Simulation summary

formula & space group & method & result & experimental value \\
\hline
titanium ruthenium telluride Ti3RuTe6 & R-3, rhombohedral & DFT-r2SCAN & magnetisation 0.091 T; spin polarisation at Fermi level 23 % & - \\
manganese iron boride MnFeB2 & P2_1/m, monoclinic & DFT-r2SCAN & magnetisation 1.48 T; spin polarisation at Fermi level -17 % & MnFeB2 (alloy, Pnma): saturation moment per atom = 0.6816 μB (magnetometry) \\
La2MgGa intermetallic & P4/mmm, tetragonal & DFT-r2SCAN & magnetisation 0.017 T; spin polarisation at Fermi level 27 % & - \\
RbNpS2 & R-3m & r2SCAN+rVV10 & magnetisation 0.41 T & - \\
ZrMn4Pt15 intermetallic & P4/mmm, tetragonal & DFT-r2SCAN & magnetisation 0.71 T; spin polarisation at Fermi level 21 % & - \\
TiNi6In & P4/mmm & DFT-r2SCAN & magnetisation 0.068 T; spin polarisation at Fermi level -71 % & - \\
NiPd6Ag intermetallic & P4/mmm, tetragonal & DFT-r2SCAN & magnetisation 0.26 T & - \\
Cs3PaPu2Se6 & C2/m & r2SCAN+rVV10 & magnetisation 0.35 T; spin polarisation at Fermi level 100 % & - \\